Simulation summary

Mg4Ir2GaSi (P-6m2)
functional: r2SCAN
energy above hull (E_hull): 17 meV atom⁻¹
cohesive energy: 4.13 eV/atom
N(EF): 0.49 per eV per atom
band-structure Sommerfeld coefficient γ_band: 9.28 mJ/(mol K²)
crystallographic density Dx: 7.06 g/cm3
formation energy with SOC: -0.550 eV/atom

amorphous germanium-tellurium-selenium (31 at.% Ge, 17 at.% Te and 52 at.% Se)
functional: r2SCAN+rVV10
remark: a learned potential made the glass
lattice vibrational entropy at room temperature: 4.99 k_B per atom
energy of zero-point motion: 26.7 meV atom⁻¹

EuNb₂V₂O₁₁ (R3̄m, No. 166)
functional: r2SCAN
energy above hull (E_hull): 19 meV atom⁻¹
cohesive energy: 6.34 eV/atom
N(EF): 0.49 per eV per atom
band-structure Sommerfeld coefficient γ_band: 18.6 mJ/(mol K²)
crystallographic density Dx: 4.33 g/cm3

CaZn (Cmcm, No. 63)
functional: r2SCAN
mean atomic volume Vat (T = 300 K): 26.66 Å³/atom
mass density at room temperature: 3.28 g/cm3
bulk modulus K0 in the static approximation: 34 GPa
volumetric elastic modulus at 0 K: 33 GPa
volumetric elastic modulus at room temperature: 32 GPa
isobaric heat capacity at room temperature: 50.6 J/(mol K)
lab value: density 3.23 g/cm³ (CrB type, X-ray density, X-ray diffraction)

Nb₃Fe₂Cu (P4/mmm, No. 123)
functional: PBEsol+DMFT
Sommerfeld coefficient γ: 34.782 mJ/(mol K²)

Ta₄N₅ (I4/m, No. 87)
functional: r2SCAN, harmonic
upper edge divided by lower edge of the lowest-frequency gap in the r2SCAN phonon spectrum (set to 1 without a gap): 1.6
zero-point energy (r2SCAN): 69.0 meV atom⁻¹
DFT (r2SCAN) vibrational entropy at T = 298 K: 181.8 J/(mol K)

KBaPO₄ (potassium barium orthophosphate) (Pnma, No. 62)
functional: r2SCAN
S_vib(50 K): 17.5 J/(mol K)
S_vib(100 K): 56.7 J/(mol K)
S_vib(200 K): 120.4 J/(mol K)
S_vib(298 K): 168.0 J/(mol K)
S_vib(600 K): 268.1 J/(mol K)
S_vib(1000 K): 351.4 J/(mol K)

La₂MgCo₂ (P4/mbm, No. 127)
functional: r2SCAN
energy above hull (E_hull): 129 meV atom⁻¹
cohesive energy: 3.76 eV/atom
N(EF): 0.59 per eV per atom
band-structure Sommerfeld coefficient γ_band: 6.95 mJ/(mol K²)
crystallographic density Dx: 5.82 g/cm3

beta-FeSe (P4/nmm)
functional: r2SCAN+rVV10
mass density at room temperature: 5.25 g/cm3
bulk modulus K0 in the static approximation: 25 GPa
volumetric elastic modulus at 0 K: 24 GPa
volumetric elastic modulus at room temperature: 22 GPa
isobaric heat capacity at room temperature: 47.0 J/(mol K)
specific heat (300 K): 0.349 kJ/(kg K)
lab value: density 6.7 g/cm³ (300 K), bulk modulus 30 GPa (tetragonal, high-pressure X-ray diffraction)

La₂IrAgGa (P2₁/m, No. 11)
functional: r2SCAN
energy above hull (E_hull): 75 meV atom⁻¹
cohesive energy: 4.74 eV/atom
N(EF): 0.72 per eV per atom
band-structure Sommerfeld coefficient γ_band: 8.55 mJ/(mol K²)
crystallographic density Dx: 8.67 g/cm3
formation energy with SOC: -0.592 eV/atom

Ti₃NiS₆ (R3̄, No. 148), uniaxial strain ε = -3% along [11̄00]
functional: PBEsol+DMFT
Sommerfeld coefficient γ: 11.82 mJ/(mol K²)
lab value: unstrained Ni0.3333TiS2 (alloy): Sommerfeld coefficient 10 mJ/(mol K²)

La₃ZrO (Pm3̄m, No. 221)
functional: r2SCAN+rVV10, harmonic
upper edge divided by lower edge of the lowest-frequency gap in the r2SCAN phonon spectrum (set to 1 without a gap): 1.58
zero-point energy (r2SCAN): 26.0 meV atom⁻¹
DFT (r2SCAN) vibrational entropy at T = 298 K: 203.5 J/(mol K)